Computed values

compound & space group & system & experiment & functional & remark & result \\
\hline
orthorhombic Sc5Ge2Se2 & Cmce & - & - & r²SCAN & - & elastic constant (C11) 169 GPa; elastic constant (C12) 50.1 GPa; elastic constant (C13) 55.0 GPa; elastic constant (C22) 158 GPa; elastic constant (C23) 20.3 GPa; elastic constant (C33) 161 GPa \\
tetragonal ordered Cd0.5Zn0.5O & I-42d & - & - & r2SCAN shifted to the HSE06 gap & - & refractive index at 589 nm (across c) 2.24; refractive index at 589 nm (along c) 2.19 \\
tetragonal intermetallic Ba2PdPt3Ga4 & P-4m2 & - & - & r²SCAN & - & quadrupole coupling size (Pd) 178 MHz; highest NQR line (Pd) 53.4 MHz \\
triclinic barium strontium chromium fluoride (BaSr2CrF8) & P-1 & (1 1 0) facet, 3.5 Å slab & - & PBEsol+DMFT & - & largest lasting moment of a d shell in the paramagnet 3.928 μB; largest instantaneous moment of a d shell 3.956 μB \\
monoclinic manganese titanium vanadium selenide (MnTiVSe4) & Cm & - & - & r2SCAN+U and PBEsol+U & - & largest longitudinal e 0.61 C/m²; largest longitudinal d 7.6 pC/N; largest shear d 15.7 pC/N; size of hydrostatic d 3.8 pC/N; largest longitudinal g 41.3 mV m/N; largest thickness coupling k2 2.2 % \\
Ag3PO4 & P-43n & +1.6% uniaxial strain along [001] & unstrained Ag3PO4 (P-43n): refractive index 1.975 (powder, at 589 nm, grain immersion in index oils) & SCAN & - & onset of strong absorption (10 per μm) 4.061 eV; reflectance at 589 nm 13.04 %; refractive index at 589 nm 2.127; extinction coefficient at 589 nm 0.068; refractive index at 193 nm 2.000; extinction coefficient at 193 nm 0.992 \\
Sc5SiS4 & I4/m & - & - & r²SCAN & - & rms displacement along one axis at 0 K (Sc) 0.047 Å; rms displacement along one axis at 0 K (Si) 0.046 Å; rms displacement along one axis at 0 K (S) 0.048 Å \\
hexagonal ordered Mg0.75Hg0.25 & P6_3/mmc & - & - & r²SCAN & has imaginary modes & most imaginary phonon frequency -92 cm-1; highest phonon frequency 306 cm-1 \\
hexagonal lanthanum hydroxide & - & - & - & GW (G0W0 from r2SCAN) & - & calculated band gap 6.49 eV \\
monoclinic thallium holmium scandium selenide (Tl3HoSc2Se6) & C2/m & - & - & r2SCAN+rVV10 & - & mean electron mass 1.10 m_e \\
monoclinic magnesium ferrite (1 1 -1) surface & P2/c & - & - & r²SCAN & may be polar & surface energy 1.63 J/m2 \\
monoclinic rubidium uranium tin sulfide (Rb2USnS4) & P2/m & - & - & r2SCAN+rVV10 shifted to the HSE06 gap & - & calculated onset above band gap 0.45 eV; onset of direct absorption at 10 per μm 2.57 eV; direct absorption at 589 nm 0.34 per μm; efficiency of an ideal solar cell 0.5 μm thick by direct absorption 14.7 % \\
rock-salt TmAs & Fm-3m & - & formation enthalpy -72.8 kcal/mol (NaCl structure) & HSE06+D3 & - & energy of formation -1.82 eV/atom \\
hexagonal cesium potassium palladium germanide (CsKPdGe2) & P-6m2 & - & - & PET-OMAD-S (machine-learned potential) & - & lowest optical phonon at the zone centre (negative if imaginary) 17.87 cm⁻¹ \\
monoclinic calcium nickel protactinium oxide (Ca2NiPaO6) & C2/m & - & - & r2SCAN+U shifted to the HSE06 gap & - & calculated onset above band gap 0.11 eV; onset of direct absorption at 10 per μm 3.19 eV; direct absorption at 589 nm 0.00 per μm; efficiency of an ideal solar cell 0.5 μm thick by direct absorption 11.7 % \\
monoclinic C5H9BCl3CuNO3 & Cc & - & - & r2SCAN+rVV10 & - & quadrupole coupling size (Cu) 71.0 MHz; highest NQR line (Cu) 35.5 MHz; field gradient Vzz (B) 2.96 ×10²¹ V/m²; field gradient's asymmetry (B) 0.30; quadrupole coupling size (B) 2.90 MHz; highest NQR line (B) 1.47 MHz \\
Fr2HgPo2 & C2/m & - & - & r2SCAN shifted to the HSE06 gap + spin-orbit coupling & - & refractive index at long wavelengths 2.48; electronic permittivity 6.16; refractive index at 589 nm 3.25; birefringence at long wavelengths 0.719; birefringence at 589 nm 1.981; onset of direct absorption at 1 per μm 1.45 eV \\
monoclinic plutonium tantalum oxide (PuTa2O7) & C2/m & - & - & r2SCAN+U & - & sizes of spin moments (with spin-orbit coupling, Pu) 3.51 μB; net spin moment (with spin-orbit coupling) 3.86 μB per formula unit \\
monoclinic scandium magnesium carbide (Sc8MgC5) & C2/m & - & - & r²SCAN & - & interband ε2 (3 eV) 8.5; interband ε2 (5 eV) 6.1 \\
tetragonal intermetallic SrY2Mg3 & P4/mmm & - & - & r²SCAN & - & bulk modulus 34 GPa \\
orthorhombic ordered CdSe0.5Te0.5 & Pmm2 & neutral V_{Cd} defect (site 1 of 6), 24-atom supercell, referenced to the pure elements & - & PBEsol & - & defect formation energy 3.22 eV \\
tetragonal strontium calcium bismuth nitride (SrCa2BiN) & P4/mmm & O_{Bi} defect & - & r2SCAN+rVV10 with HSE06 band edges & - & zero phonon line (electron capture at charge +1) 0.50 eV; relaxation energy (electron capture at charge +1) 0.39 eV \\
Se in place of N at the interface of Al0.25Ga0.75N on GaN(0001) & - & 2.85×10¹⁴ per cm² & - & r²SCAN & - & energy relative to the main interface site (in place of N, in the interior of GaN) 0.01 eV; energy relative to the main interface site (in place of N, in the sixth atomic layer of GaN) 0.01 eV; energy relative to the main interface site (in place of N, in the fourth atomic layer of GaN) 0.00 eV; energy relative to the main interface site (in place of N, in the second atomic layer of GaN) 0.03 eV; energy relative to the main interface site (in place of N, in the first atomic layer of Al0.25Ga0.75N) 0.04 eV; energy relative to the main interface site (in place of N, in the interior of Al0.25Ga0.75N) 0.20 eV \\
Ag3TiSe4 & P-43m & - & - & r2SCAN+rVV10 & has imaginary modes & most imaginary phonon frequency -14 cm-1; highest phonon frequency 319 cm-1 \\
tetragonal AgCuHgSiSe4 & I-4 & Ag_{Hg} defect, Δμ at the growth limit of lowest defect ΔH_f & - & r2SCAN with HSE06 band edges & - & formation energy with Fermi level at valence band top (charge 0) 0.71 eV; formation energy with Fermi level at valence band top (charge -1) 0.75 eV \\
cotunnite-type CaH2 & Pnma & H vacancy, site 4c at 0.36 0.25 0.43 & - & DD-RSH-CAM & further charges may be stable & transition level above valence band (+1/0) 3.41 eV; transition level below conduction band (+1/0) 1.61 eV; transition level above valence band (0/-1) 4.61 eV; transition level below conduction band (0/-1) 0.41 eV \\
rhombohedral rubidium thallium aluminum bromide (RbTlAl2Br8) & R-3 & - & - & r2SCAN+rVV10 & - & distance to the next valence band 0.20 eV \\
tetragonal intermetallic Au2AgCoIn2 & P-4m2 & - & - & PBEsol+DMFT & not the ground state & largest lasting moment of a d shell in the paramagnet 1.791 μB; largest instantaneous moment of a d shell 1.926 μB \\
orthorhombic Sr6Fe(CN2)2N3 & P2_12_12 & - & - & r²SCAN & - & field gradient Vzz (Fe) -15.9 ×10²¹ V/m²; field gradient's asymmetry (Fe) 0.10; field gradient Vzz (C) -3.81 ×10²¹ V/m²; field gradient's asymmetry (C) 0.05 \\
Pd(111) coating on Bi2O3(−101) & - & - & - & r2SCAN+rVV10 & - & spacing 2.07 Å \\
Fe2MnSi & Ama2 & - & Fe2MnSi (Fm-3m): saturation moment per atom 0.65 μB (magnetization) & r²SCAN & - & largest atomic moment 2.72 μB; magnetisation 1.84 T; size of the spin polarisation at Fermi level 10 %; lead of parallel spins over the best other order 29.1 meV per magnetic atom \\
monoclinic YHTe2 & P2_1/m & - & - & PET-OMAD-S+D3(BJ) (machine-learned potential) & - & bulk modulus 28 GPa \\